Calculations on Ba3 F3 N1 (space group P21/m) with r2SCAN yield an rms vibrational amplitude of barium along a single axis at T = 298 K of 0.107 angstrom, an rms vibrational amplitude of nitrogen along a single axis at T = 298 K of 0.129 angstrom and an rms vibrational amplitude of fluorine along a single axis at T = 298 K of 0.132 angstrom.
Calculations on electron transport in rhombohedral neodymium aluminate with HSE06 yield a Seebeck coefficient at room temperature and a carrier concentration of 1e+18 cm⁻³ of -538 μV K⁻¹, a Seebeck coefficient at room temperature and a carrier concentration of 1e+19 cm⁻³ of -341 μV K⁻¹, a Seebeck coefficient at room temperature and a carrier concentration of 1e+20 cm⁻³ of -154 μV K⁻¹ and a Seebeck coefficient at room temperature and a carrier concentration of 1e+21 cm⁻³ of -36 μV K⁻¹.
Calculations on O10 Sc1 U3 (space group P-1) with r2SCAN+U yield an enthalpy of formation of -3.4 eV atom⁻¹.
With HSE06, we obtain for CuSb6O8(SO4)2 (space group P-1) a calculated minimum direct energy gap of 2.94 eV and a calculated band gap with SOC of 2.90 eV.
Calculations on Al_Si at the NiSi(001)/Si(001) interface (1.12×10¹⁴ per cm²) with HSE06 (remark: this method puts another site lower; an idealized interface; the same calculation in r2SCAN failed its lab check) yield an n-type Schottky barrier height of 0.89 eV and a ΦBp of 0.26 eV.
With r2SCAN+rVV10, we obtain for Br8 Cd1 Li3 Tl3 (space group R-3m) an n-type DOS effective mass of 0.42 mₑ, a NC (300 K) of 6.8e+18 per cm³, an energy distance from the lowest conduction band to the next of 0.78 eV, a hole effective mass mh* of 0.74 mₑ, a mh* (DOS) of 1.2 mₑ and a Nv at room temperature of 3.2e+19 per cm³.
Calculations on Ir1 La2 Zn1 (space group Amm2) with r2SCAN yield a La 5d contribution to N(EF) in states per eV per La atom of 0.92, a La 4f contribution to N(EF) in states per eV per La atom of 0.082, an Ir 5d contribution to N(EF) in states per eV per Ir atom of 0.24 and a Zn 3d contribution to N(EF) in states per eV per Zn atom of 0.012.
With r2SCAN, we obtain for P1 Sc4 Se1 Te2 (space group P2/m) a stiffness matrix element C11 of 140 GPa, a stiffness matrix element C12 of 41.0 GPa, a stiffness matrix element C13 of 50.8 GPa, a stiffness matrix element C22 of 144 GPa, a stiffness matrix element C23 of 52.6 GPa and a stiffness matrix element C33 of 137 GPa.
Calculations on As1 Lu1 Pd1 (space group P-62m) with r2SCAN yield an electronic density of states at the Fermi level N(EF) of 0.11 per eV per atom.
Calculations on glassy Se53Te37As10 with r2SCAN (remark: a learned potential made the glass) yield a static relative permittivity of 18.4.
Calculations on Cr1 F6 Sn1 Zn1 (space group Cc) with r2SCAN+U yield a number of electrons in occupied 5p states per Sn atom of 0.8, a DOS-weighted average of E − E_VBM over occupied Sn 5p states of -5.17 eV, a number of electrons in occupied 2p states per F atom of 5.7 and a DOS-weighted average of E − E_VBM over occupied F 2p states of -5.57 eV.
Calculations on a Tl vacancy defect (v_{Tl}) in Al1 O4 Si1 Tl1 (space group Pnma) with r2SCAN with HSE06 band edges (remark: further charges may be stable) yield an unpaired-electron count n_unp at a net charge of 0 of 1 and an unpaired-electron count n_unp at a net charge of -1 of 0.00.
Calculations on the O-O pair (O_{i}–O_{i}) in α-alumina with r2SCAN yield an association energy (positive if bound) for O_{i} (q = +1) + O_{i} (q = +1) → (O_{i}–O_{i}) (q = +2) of 0.17 eV, an association energy (positive if bound) for O_{i} (q = 0) + O_{i} (q = +1) → (O_{i}–O_{i}) (q = +1) of 0.45 eV, an association energy (positive if bound) for O_{i} (q = 0) + O_{i} (q = 0) → (O_{i}–O_{i}) (q = 0) of 0.32 eV and an association energy (positive if bound) for O_{i} (q = -2) + O_{i} (q = 0) → (O_{i}–O_{i}) (q = -2) of 0.75 eV.
Calculations on cerium(III) oxide (Ce2O3) (space group P-3m1) (on the r2SCAN+U structure) with LC-ωPBE yield a calculated minimum direct energy gap of 8.67 eV. In the lab, it shows a band gap of 2.4 eV (optical measurement).
With r2SCAN, we obtain for Al1 Cd2 Cu1 Te4 (space group I-4) a high-frequency dielectric constant ε∞ (r2SCAN) of 8.13.
With r2SCAN, we obtain for Hg1 P2 (space group Pna21) (at 300 K) a cutoff frequency for 50% of the phonon heat transport of 25 cm⁻¹ and a cutoff frequency for 90% of the phonon heat transport of 143 cm⁻¹.
Calculations on Ti2W5 (space group Fmmm) with PBEsol yield an electronic density of states near the Fermi level (within about 0.2 eV) of 0.889 states/eV per atom.
With r2SCAN, we obtain for B12 C2 Ca1 (space group Imma) a volume of 8 Å³/atom.
With r2SCAN+U, we obtain for Ba3 O9 W2 Zn1 (space group C2) a nearest-neighbour W–O distance of 1.88 angstrom, a nearest-neighbour Zn–O distance of 2.07 angstrom and a nearest-neighbour Ba–O distance of 2.84 angstrom.
Calculations on Mg1 Mn4 S8 (space group F-43m) with r2SCAN yield a Mn 3d contribution to N(EF) in states per eV per Mn atom of 0.35 and a S 3p contribution to N(EF) in states per eV per S atom of 0.31.
With r2SCAN+rVV10, we obtain for Ge2 Se6 Si1 (space group C2/c) a modulus of elasticity in shear of 14.8 GPa, a Young's modulus E of 36.6 GPa, a Poisson ratio (ν) of 0.24, a D_calc of 4.48 g/cm^3, a K of 22.4 GPa and an elastic anisotropy index Aᵁ of 2.3.
With r2SCAN, we obtain for Cs1 Sc4 Se6 (space group C2/m) a K0 of 45 GPa.
Calculations on Sc2ZnIn3 (space group Fmmm) with r2SCAN (remark: metallic, and in good metals electrons carry most of the heat) yield a bulk-to-shear modulus ratio of 1.66, a longitudinal sound velocity vL of 4.57 km s⁻¹, a vt of 2.64 km s⁻¹, an average elastic wave velocity vm of 2.93 km s⁻¹, a Debye temperature θD of 315 K and a glass limit of κ_lat of 0.71 W m⁻¹ K⁻¹.
Calculations on Ga16 Pt7 Ti6 (space group Fm-3m) with r2SCAN yield a Ti 3d contribution to N(EF) in states per eV per Ti atom of 0.99, a Pt 5d contribution to N(EF) in states per eV per Pt atom of 0.16, a Ga 4s contribution to N(EF) in states per eV per Ga atom of 0.031 and a Ga 4p contribution to N(EF) in states per eV per Ga atom of 0.14.
Calculations on Ca4GdO(BO3)3 (space group Cm) with revPBE+D3 yield an isotropic modulus of rigidity of 40.6 GPa, an isotropic Young's modulus of 107 GPa, a ν_iso of 0.321, an elastic stiffness constant C11 of 163 GPa, an elastic stiffness constant C12 of 64.0 GPa and an elastic stiffness constant C13 of 79.2 GPa.
Calculations on SrZnSbF (space group P4/nmm) with r2SCAN shifted to the HSE06 gap yield a calculated energy difference ΔE (absorption onset minus band gap) of 2.07 eV, an absorption threshold for vertical transitions at α = 10 μm⁻¹ of 2.81 eV, an optical absorption coefficient for vertical transitions at a wavelength of 589 nm of 0.22 per μm and an ideal solar cell efficiency for a 0.5 μm thick absorber with direct absorption only of 1.9 %.
Calculations on the (100) surface of Co2 Pt1 Si2 (space group P4/mbm) (13.2 Å film) with HSE06 (remark: doubtful: a missing or small moment may come from starting with too little spin, or none) yield a vacuum work function of 4.7 eV.
With r2SCAN shifted to the HSE06 gap, we obtain for gamma-TeO2 (space group P212121) a refractive index n (λ → ∞) of 2.11, an optical dielectric constant of 4.47, an index of refraction at 589 nm of 2.18, a birefringence in the long-wavelength limit of 0.074, a Δn(589 nm) of 0.086 and an Abbe number of 22. As measured, TeO2 (alpha, tetragonal paratellurite, P41212) has an electronic permittivity of 5.38 (single crystal, along c, 300 K, FT-IR reflectance). As measured, TeO2 (phase not stated) has a refractive index of 2.26 (at 633 nm, circularly polarised light). As measured, TeO2 (tellurite, Pbca) has a size of the birefringence of 0.35 (single crystal, at 671 nm).
Calculations on Zr6WGa2 (space group P-62m) with r2SCAN yield an average imaginary part of the interband relative permittivity (800–2500 nm) of 54.
With r2SCAN, we obtain for Mo1 O6 Ta1 V1 (space group P-31c) a mean-field transition temperature TMF of 515 K, a paramagnetic Curie–Weiss temperature of 514 K and a magnon bandwidth of 260 meV.
Calculations on Ca1 Sb2 Sr1 Zn1 (space group Cmc21) with r2SCAN+rVV10 yield an E_above_hull of 0.0 meV atom⁻¹, a cohesive energy of 3.30 eV atom⁻¹, a D_calc of 4.96 g/cm^3 and a formation energy with SOC of -1.009 eV atom⁻¹.
Calculations on Sc3Pd2Al9 (space group Immm) with r2SCAN yield a principal component of the electric field gradient at the palladium site of -5.00 ×10²¹ V/m², a Pd-site field-gradient asymmetry parameter of 0.78, a magnitude of CQ(Pd) of 79.8 MHz and a highest zero-field quadrupole resonance frequency of the Pd nuclei of 21.9 MHz.